Calculated properties

r²SCAN gives Ca2Al5F19 (C2/m, No. 12) a ρ of 3.05 g/cm³, a decomposition energy ΔEd (compound minus competing phases) of 24 meV atom⁻¹ and a cohesive energy of 5.43 eV/atom.

r2SCAN+U gives AgCuZnF6 (C2/c, No. 15) a mean Bader basin volume V_Bader of Ag of 15.8 Å³, a mean Bader basin volume V_Bader of Cu of 8.9 Å³, a mean Bader basin volume V_Bader of Zn of 8.5 Å³ and a mean Bader basin volume V_Bader of F of 13.5 Å³.

r2SCAN with HSE06 band edges gives an oxygen interstitial in Ba3Y2O6 (I4/mmm, No. 139) (in the growth regime where the defect forms most readily) (remark: further charges may be stable) a formation energy with the Fermi level at midgap of -1.07 eV.

r²SCAN gives B19 TiPd an E_f of -0.55 eV/atom.

r2SCAN+rVV10 gives Rb2Ag2PuS4 (C2/m, No. 12) a volume per atom of 25.0 Å³/atom.

r²SCAN predicts that wurtzite-stannite Cu2CdGeS4 (Pmn2_1, No. 31) has a maximum Pockels coefficient r_max of 2.95 pm/V, a (n³r)_max of 67.9 pm/V and a maximum electro-optic figure of merit n³r/ε (ε along the field) of 6.35 pm/V.

r²SCAN gives Gd3Cu3Sb4 (I-43d, No. 220) an E_f of -0.82 eV/atom.

r2SCAN with HSE06 band edges gives fluorine substituting for oxygen in ErMoO4Cl (C2/m, No. 12) (8j site at (0.2, 0.31, 0.15), most favorable growth conditions for the defect) a formation energy at the VBM for charge state +1 of -1.06 eV and a formation energy at the VBM for charge state 0 of 1.58 eV.

r²SCAN gives Ti29N32 (Pmm2) a ρ of 4.90 g/cm³, a decomposition energy ΔEd (compound minus competing phases) of 77 meV atom⁻¹, a cohesive energy of 6.55 eV/atom and an electronic DOS g(EF) of 0.36 per eV per atom.

r²SCAN gives CaLa3Ir (P21) a N(EF) including spin-orbit coupling of 0.91 per eV per atom and a SOC-corrected cohesive energy of 4.38 eV/atom.

r²SCAN predicts that Li2Pb3NpS6 (C2/m) has an effective mass of electrons of 7.80 m0.

r²SCAN gives wurtzite CdS (remark: no self-trapped carrier was found) a hole self-trapping energy of 0.00 eV.

MACE-MPA-0 (machine-learned potential) gives CsRbK2CuAs2 (R3m, No. 160) (remark: without LO-TO splitting) a maximum zone-center phonon frequency (no LO-TO splitting) of 304 cm-1.

r2SCAN+rVV10 predicts that C14H12CuN6NiO2 (C2/c, No. 15) has a site-projected magnetic moment of Cu of 0.69 μB.

r2SCAN with spin–orbit coupling predicts that p-type transport in ordered Zr0.5Ti0.5Se2 (P2/m, No. 10) (remark: The undoped crystal's own electrons and holes change the coefficient by 10 μV/K or more up to 10¹⁹ per cm³ at 300 K, up to 10²⁰ at 600 K and up to 10²⁰ at 900 K, and the second set's often at heavier doping and lower temperature too. Those values hang on the overlap, and on giving electrons and holes the same relaxation time. r2SCAN can close a real gap. HSE06 gives these bands a gap of 0.23 eV) has a max. power factor/τ (T = 300 K) of 6.7 ×10¹⁰ W/(m K² s), a max. power factor/τ (T = 600 K) of 18 ×10¹⁰ W/(m K² s) and a max. power factor/τ (T = 900 K) of 33 ×10¹⁰ W/(m K² s).

r2SCAN+U predicts that SrCaMnNbO6 (I-4m2, No. 119) has an electric field gradient (EFG) Vzz at niobium nuclei of -5.30 ×10²¹ V/m², an electric field gradient asymmetry η at the niobium nucleus of 0.00, a Nb quadrupolar coupling constant CQ (absolute value) of 41.0 MHz and a highest Nb NQR frequency of 6.83 MHz.

r2SCAN+rVV10 predicts that ZnInGaTeSe3 (P1, No. 1) (for T = 600 K) has a lattice contribution to the thermal conductivity of 2.6 W/mK, a lattice thermal conductivity without isotope scattering of 2.6 W/mK, a lattice thermal conductivity including grain-boundary scattering (100 nm grains) of 1.7 W/mK, a lattice thermal diffusivity αL of 1.7 mm²/s, a constant-volume volumetric heat capacity ρc_v of 1.51 MJ/(m³ K) and a Cv-weighted anharmonic phonon linewidth as % of frequency of 2.4.

r²SCAN predicts that YSb5O12 (R-3m) (remark: without LO-TO splitting) has a maximum zone-center phonon frequency (no LO-TO splitting) of 819 cm-1.

HSE06 predicts that Mg2GeO4 (R-3, No. 148) has an E_f of -2.40 eV/atom.

HSE06 gives Li5PS (P4/mmm, No. 123) a length of lattice vector a of 4.045 Å, a c-axis length of 5.961 Å, a ρ of 1.664 g/cm³ and a ⟨dNN⟩ of 2.484 Å.

r²SCAN gives Th2PON (P3m1, No. 156) (for T = 600 K) a force from third-order IFCs as % of that from second-order IFCs at classical thermal displacements of 17, a percentage contribution of four-phonon processes to the scattering of heat-carrying phonons of 8 and a percentage of κ_lat carried by phonon coherences of 2.

r²SCAN gives Bi2O2(SO3) (P1, No. 1) an electron DOS effective mass of 1.7 m0, an effective DOS Nc (T = 300 K) of 5.6e+19 per cm³, a spacing of the two lowest CBs of 0.60 eV, a mh* of 1.0 m0, a m*_DOS,h of 1.2 m0 and a Nv at 300 K of 3.4e+19 per cm³.

r2SCAN+rVV10 gives C24H22FeN4O2 (P-1, No. 2) an electric field gradient (EFG) Vzz at iron nuclei of 11.6 ×10²¹ V/m², an electric field gradient asymmetry η at the iron nucleus of 0.15, an electric field gradient (EFG) Vzz at oxygen nuclei of -14.9 ×10²¹ V/m², an electric field gradient asymmetry η at the oxygen nucleus of 0.26, an O quadrupolar coupling constant CQ (absolute value) of 9.22 MHz and a highest O NQR frequency of 2.73 MHz.

r²SCAN gives Sc6ZrIn3 (P2_1/m, No. 11) a Sc 3d electron count per atom (filled states) of 1.8, a centre of gravity of the occupied Sc 3d states with respect to the Fermi energy of -1.15 eV, a Zr 4d electron count per atom (filled states) of 3.2, a centre of gravity of the occupied Zr 4d states with respect to the Fermi energy of -1.01 eV, an In 5s electron count per atom (filled states) of 1.2 and a centre of gravity of the occupied In 5s states with respect to the Fermi energy of -5.83 eV.

r²SCAN predicts that Sm2Ru3Sn5 (I-43m, No. 217) has a total spin moment without the 4f contribution (with SOC) of 0.10 μB per formula unit.

r2SCAN+rVV10 gives SiBZnOx glass (Si:B:Zn = 61:32:7) (remark: a learned potential made the glass) a longitudinal sound velocity of 4.70 km/s and a transverse sound velocity vt of 2.73 km/s.

Experiment gives Fe3(P2O7)2 (Pnma) a volume of 13.26 Å³/atom (293 K, diffraction). r2SCAN+U predicts that Fe3(P2O7)2 (P1, No. 1) has a volume per atom of 13.2 Å³/atom.

r2SCAN with spin–orbit coupling predicts that holes in SrAlSiN3 (P21) has a thermoelectric power at 900 K and a carrier density of 1e+18 cm⁻³ of 680 μV/K, a thermoelectric power at 900 K and a carrier density of 1e+19 cm⁻³ of 482 μV/K, a thermoelectric power at 900 K and a carrier density of 1e+20 cm⁻³ of 288 μV/K and a thermoelectric power at 900 K and a carrier density of 1e+21 cm⁻³ of 124 μV/K.

r2SCAN+rVV10 with HSE06 band edges gives OsAl2(001) on an AlSb(100) substrate a valence-band edge of the film above that of the substrate of -0.19 eV and a conduction-band edge of the film above that of the substrate of -0.71 eV.

r²SCAN predicts that Ca2PtAu3Ga4 (P-4m2) has a 3d-projected local density of states at the Fermi level per eV per calcium atom of 0.36, a 5d-projected local density of states at the Fermi level per eV per platinum atom of 0.34, a 5d-projected local density of states at the Fermi level per eV per gold atom of 0.10, a 4s-projected local density of states at the Fermi level per eV per gallium atom of 0.047 and a 4p-projected local density of states at the Fermi level per eV per gallium atom of 0.46.

r2SCAN+rVV10 predicts that ML ZrNCl on a HfN(100) electrode has a Wad (unrelaxed) of 1.48 J m⁻², a monolayer–substrate separation of 2.71 Å, a WF of the contact of 2.26 eV and a vacuum level (VL) shift due to the added sheet of 2.20 eV.

r²SCAN gives Mn3Sc2In6Al13O36 (Cm, No. 8) a magnetic moment per atom of 0.07 Bohr magnetons per atom.